{"compound": "Zn4Li4PN3", "space_group": "#215", "method": "WC", "average volume per atom [Å^3/atom]": 11}
{"compound": "B2 AgSc", "method": "PBEsol", "average volume per atom [Å^3/atom]": 19, "experiment": "volume = 19.86 Å³/atom (diffraction)"}
{"compound": "Lu2H2SeI2", "space_group": "#44", "method": "r2SCAN+D3", "average volume per atom [Å^3/atom]": 21}
{"compound": "ZnBe2Cu3", "space_group": "#123", "method": "r2SCAN", "average volume per atom [Å^3/atom]": 11}
{"compound": "BaRh2", "space_group": "P63/mmc", "method": "r2SCAN", "average volume per atom [Å^3/atom]": 20}
{"compound": "ordered Mg0.5Cd0.5S", "space_group": "#156", "system": "+1.5% uniaxial strain along [0001]", "method": "PBEsol", "average volume per atom [Å^3/atom]": 24}
{"compound": "B2 ruthenium aluminide", "method": "PBE", "average volume per atom [Å^3/atom]": 14, "experiment": "volume = 13.39 Å³/atom (diffraction)"}
{"compound": "KLaS2 (potassium lanthanum sulfide)", "space_group": "#166", "method": "PBEsol+D3(BJ)", "average volume per atom [Å^3/atom]": 27, "experiment": "volume = 28.79 Å³/atom (300 K, diffraction)"}
{"compound": "NdTlO2", "space_group": "#227", "method": "r2SCAN+rVV10", "average volume per atom [Å^3/atom]": 18}
{"compound": "W2Ti", "space_group": "#139", "method": "PBEsol", "average volume per atom [Å^3/atom]": 16}
{"compound": "carobbiite (potassium fluoride)", "system": "at 6 GPa", "method": "PET-OMAD-S (machine-learned potential)", "average volume per atom [Å^3/atom]": 16, "experiment": "KF (Fm-3m) at ambient pressure: volume = 19.11 Å³/atom (diffraction)"}
{"compound": "Na2SrTa2O7", "space_group": "I4/mmm", "method": "r2SCAN+rVV10", "average volume per atom [Å^3/atom]": 13}